compound  symmetry  system  functional  result  observed
Zn2Li5  R-3m  -  PW91  density of states N(E) averaged over approximately EF ± 0.2 eV 0.434 states/eV per atom  -
ε-dititanium nitride  P4_2/mnm  -  DFT (LDA)  density of states N(E) averaged over approximately EF ± 0.2 eV 0.463 states/eV per atom  -
TaTiN  P3m1  -  DFT (PBE)  density of states N(E) averaged over approximately EF ± 0.2 eV 0.274 states/eV per atom; ⟨vF⟩ 3.777 10⁵ m/s  -
Ni2Si (dinickel silicide)  I4/mmm  -  revPBE  density of states N(E) averaged over approximately EF ± 0.2 eV 0.404 states/eV per atom; ⟨vF⟩ 6.514 10⁵ m/s  -
Ga3Pt2  P-3m1  -  SCAN  density of states N(E) averaged over approximately EF ± 0.2 eV 0.203 states/eV per atom  -
cubic titanium(II) hydride  -  -1% (001) biaxial strain  DFT (PBEsol)  density of states N(E) averaged over approximately EF ± 0.2 eV 0.526 states/eV per atom; ⟨vF⟩ 1.913 10⁵ m/s; intraband plasma frequency ωp (isotropic average) 2.968 eV; free-carrier plasma energy in the ab plane 2.969 eV; intraband plasma frequency ωp (E ∥ c) 2.967 eV; direction-averaged ρλ 11.76 10⁻¹⁶ Ω m²  -
rock-salt titanium(IV) carbide  Fm-3m  at 12 GPa  DFT (PBE)  density of states N(E) averaged over approximately EF ± 0.2 eV 0.147 states/eV per atom; G_VRH 198.3 GPa; modulus of elasticity (Hill average) 487.6 GPa; stiffness matrix element C11 620.3 GPa; stiffness matrix element C12 140.7 GPa; stiffness matrix element C44 174.6 GPa  TiC (Fm-3m) at ambient pressure: Young's modulus 450 GPa (refractory fibre), C11 513 GPa (single crystal, 298 K); TiC (NaCl structure, Fm-3m) at ambient pressure: C44 175 GPa; TiC (cubic, Fm-3m) at ambient pressure: C12 113 GPa (single crystal, 298 K); TiC (face centered cubic, Fm-3m) at ambient pressure: shear modulus 186 GPa
VTaC2  P-6m2  -  DFT (PBE)  density of states N(E) averaged over approximately EF ± 0.2 eV 0.955 states/eV per atom; ⟨vF⟩ 2.760 10⁵ m/s  -
In (indium metal)  Cmce  -  DFT (r2SCAN)  density of states N(E) averaged over approximately EF ± 0.2 eV 0.231 states/eV per atom; ⟨vF⟩ 7.282 10⁵ m/s; intraband plasma frequency ωp (isotropic average) 4.930 eV; direction-averaged ρλ 24.64 10⁻¹⁶ Ω m²  In (I4/mmm): plasma energy 10.9 eV (unrestricted Drude plus two-Lorentz fit)
NbVO4  I-4m2  (100) slab, 5.8 Å thick  DFT (PBEsol)  density of states N(E) averaged over approximately EF ± 0.2 eV 0.308 states/eV per atom; spin polarization P close to the Fermi level 41.06 %; highest spin magnetic moment among all atomic sites 1.374 μB  -
Ag2NbTa  P4/mmm  lattice parameters set to TaNbRu2 values  DFT (PBEsol)  density of states N(E) averaged over approximately EF ± 0.2 eV 1.061 states/eV per atom; ⟨vF⟩ 3.031 10⁵ m/s; intraband plasma frequency ωp (isotropic average) 5.217 eV; free-carrier plasma energy in the ab plane 5.354 eV; intraband plasma frequency ωp (E ∥ c) 4.931 eV; direction-averaged ρλ 9.191 10⁻¹⁶ Ω m²  -
Mo2NbTa  Fm-3m  lattice parameters set to TaWMo2 values  DFT (PBEsol)  density of states N(E) averaged over approximately EF ± 0.2 eV 0.564 states/eV per atom; ⟨vF⟩ 8.398 10⁵ m/s; G_VRH 101.9 GPa; modulus of elasticity (Hill average) 271.3 GPa; stiffness matrix element C11 450.8 GPa; stiffness matrix element C12 175.8 GPa  -